DFT (r2SCAN) predicts that Sr3Pd7Al2 (No. 166) has a principal EFG component Vzz at the Al site of -2.95 ×10²¹ V/m², a η of the EFG at Al of 0.00, an Al quadrupolar coupling magnitude of 10.5 MHz and a highest-frequency Al NQR line of 3.14 MHz.
r2SCAN with HSE06 band edges predicts that Li incorporated on the Sr sublattice (LiSr) in SrCa5O6 (No. 12) (in the growth that favours it most) has a formation energy at the VBM for charge state +2 of 1.38 eV, a formation energy at the VBM for charge state 0 of 1.49 eV and a formation energy at the VBM for charge state -1 of 2.40 eV.
hybrid DFT (HSE06) predicts that orthorhombic CdP2 has a calculated band-gap energy of 2.12 eV. Experiment gives CdP2 (P43212) a band gap of 2.02 eV (single crystal, 293 K).
r2SCAN+rVV10 predicts that C38H20F12N4O4Pd2 (P-1) has a first-neighbor distance r(H–C) of 1.08 Å, a first-neighbor distance r(C–O) of 1.26 Å, a first-neighbor distance r(N–C) of 1.32 Å, a first-neighbor distance r(C–F) of 1.33 Å, a first-neighbor distance r(C–C) of 1.38 Å and a first-neighbor distance r(N–Pd) of 2.00 Å.
r2SCAN+rVV10 shifted to the HSE06 gap predicts that Na2Ag2NpTe4 (No. 12) has a calculated onset energy in excess of the band gap Eg of 0.42 eV, an E_onset (direct absorption, α = 10/μm) of 1.64 eV, a direct contribution to the absorption coefficient at 589 nm of 16 per μm and a maximum theoretical PV efficiency for a 0.5-micrometer-thick absorber (direct absorption only) of 14.6 %.
hybrid DFT (HSE06) predicts that PbLu2Br2 (R-3m) has a calculated minimum vertical gap between the valence and conduction bands of 1.07 eV and a calculated SOC-corrected band gap of 0.00 eV.
BEEF-vdW predicts that half-Heusler ZrNiSn (No. 216) has a bulk modulus K of 117 GPa.
HSE06+SOC gives electrons in BiPO4 (P21/m) a thermoelectric power (TEP) at 300 K with doping of 1e+18 per cubic centimetre of -653 μV/K, a thermoelectric power (TEP) at 300 K with doping of 1e+19 per cubic centimetre of -456 μV/K, a thermoelectric power (TEP) at 300 K with doping of 1e+20 per cubic centimetre of -270 μV/K and a thermoelectric power (TEP) at 300 K with doping of 1e+21 per cubic centimetre of -118 μV/K.
DFT (r2SCAN) gives BaGe2O5 (No. 64) (remark: without LO-TO splitting) an ω_max(Γ) of 890 1/cm.
DFT (r2SCAN) gives AgCuGa2Se4 (No. 82) an electron DOS effective mass of 0.088 m0, a CB effective density of states at 300 K of 6.5e+17 cm^-3, a CB1–CB2 separation of 1.80 eV, a hole mass of 0.70 m0, a hole DOS mass mdh of 0.84 m0 and an effective valence band density of states (300 K) of 1.9e+19 cm^-3.
DFT (PBEsol) gives PbCd3Se3Te (No. 25) (+3% biaxial strain in the (010) plane) a frequency of the lowest Γ-point optical mode (negative values denote imaginary frequencies) of 24.26 1/cm, a mean electronic dielectric constant ε∞ of 7.920 and a polarization-averaged long-wavelength refractive index of 2.814.
r2SCAN with HSE06 band edges predicts that N incorporated on the O sublattice (NO) in Sc2TeO6 (No. 136) (site 8j at 0.31 0.31 0.35) has an unpaired electron count at charge +1 of 2, an unpaired electron count at charge 0 of 1 and an unpaired electron count at charge -1 of 0.00.
DFT (r2SCAN) gives Ti2HfMoC4 (No. 12) a bulk modulus K of 278 GPa.
r2SCAN+rVV10 gives monolayer SnS2 on Td-WTe2 a rigid work of separation of 0.233 J m⁻², an interfacial spacing of 3.43 Å, a contact work function of 4.68 eV and a vacuum level shift on adding the 2D layer of 0.523 eV.
DFT (r2SCAN) predicts that La3Ir2O (C2/c) has a mean Bader atomic volume of lanthanum of 22.2 Å³, a mean Bader atomic volume of iridium of 30.2 Å³ and a mean Bader atomic volume of oxygen of 15.7 Å³.
DFT (r2SCAN) gives CaSiO3 (No. 74) an average volume per atom of 9.1 Å3/atom. In the lab, CaSiO3 (P-1) shows a volume of 13.26 Å³/atom (diffraction).
DFT (r2SCAN) gives ordered Ba0.5Sr1.5BiFeO6 (No. 1) (start: r²SCAN) a starting DFT (r2SCAN) gap for G0W0 of 0.53 eV.
r2SCAN+rVV10 gives Tl2Np3SnS8 (No. 160) an electron DOS effective mass of 13 m0, a CB effective density of states at 300 K of 1.1e+21 cm^-3, an energy offset of the next same-spin conduction band of 0.00 eV, a hole mass of 1.2 m0, a hole DOS mass mdh of 1.5 m0 and an effective valence band density of states (300 K) of 4.5e+19 cm^-3.
r2SCAN+rVV10 gives KNa2AcBr6 (No. 146) a formation enthalpy of -2.01 eV/atom.
DFT (PBEsol) gives Zn4SSe2Te (Pmm2) (at 2 GPa) a distance from Se to its farthest first-shell neighbor of 2.437 Å and a volume strain εV of -2.894 %.
r2SCAN+SOC predicts that electrons in BiTeI (P3m1) (remark: The undoped crystal's own electrons and holes change the coefficient by 10 μV/K or more up to 10¹⁸ per cm³ at 600 K and up to 10¹⁹ at 900 K, and the second set's often at heavier doping and lower temperature too. Those values hang on the gap, and on giving electrons and holes the same relaxation time. r2SCAN usually makes a gap too narrow. HSE06 gives these bands a gap of 0.44 eV) has a largest ratio of power factor to scattering time at 300 K of 2.7 ×10¹⁰ W/(m K² s), a largest ratio of power factor to scattering time at 600 K of 8.6 ×10¹⁰ W/(m K² s) and a largest ratio of power factor to scattering time at 900 K of 16 ×10¹⁰ W/(m K² s).
optPBE-vdW predicts that a neutral Si antisite on the Ge site (SiGe) in GeSi8C (No. 8) (60-atom cell, from the pure elements) (remark: doubtful: it includes the strain energy of another functional's geometry) has a ΔEf of -0.14 eV.
DFT (r2SCAN) predicts that AlZrSiN (No. 186) has a theoretical density of 4.924 g cm⁻³, an average nearest-neighbor distance ⟨dNN⟩ of 2.263 Å, a cell length a of 2.932 Å, a unit-cell parameter c of 14.52 Å and an average of the 3 shortest interatomic distances from the Zr site of 2.483 Å.
DFT (r2SCAN) predicts that Si3B3O9N (R32) has a theoretical density of 1.38 g cm⁻³ and a cohesion energy of 6.55 eV/atom.
DFT (r2SCAN) gives CrPa4O10 (No. 2) a calculated SOC-corrected band gap of 0.00 eV.
DFT (r2SCAN) gives a (001)-oriented Sc3P2S surface (No. 71) a workfunction of 3.36 eV.
r2SCAN+rVV10 predicts that In2HfS3 (No. 11) has a CIELAB lightness L* of 70, a CIELAB a* of -1, a CIELAB b* (+ yellow, − blue) of 2 and a CIELAB chroma C* of 3.
r2SCAN+SOC gives TiV3Fe4 (No. 123) a spin magnetisation of 0.33 T.
AM05 predicts that RhPt3 (No. 123) has a calculated band-gap energy of 0.00 eV.
r2SCAN+rVV10 predicts that Fr3InAs2 (No. 72) has a 5s-projected electron count per In site in the occupied bands of 1.1, a DOS-weighted average of E − E_VBM over occupied In 5s states of -5.15 eV, a 5p-projected electron count per In site in the occupied bands of 1.8, a 4s-projected electron count per As site in the occupied bands of 1.7, a DOS-weighted average of E − E_VBM over occupied As 4s states of -9.43 eV and a 4p-projected electron count per As site in the occupied bands of 4.3.
r2SCAN+rVV10 gives HgAsS2 (No. 5) an in-plane me* of 0.65 m0, an electron DOS effective mass of 0.73 m0, a CB effective density of states at 300 K of 1.6e+19 cm^-3, a CB1–CB2 separation of 1.05 eV, a hole mass of 0.63 m0 and a hole effective mass parallel to the layers of 0.53 m0.
DFT (r2SCAN) predicts that Ti3MoPd2 (Cmmm) has an imaginary part of the interband dielectric function at 3 eV of 17 and an imaginary part of the interband dielectric function at 5 eV of 11.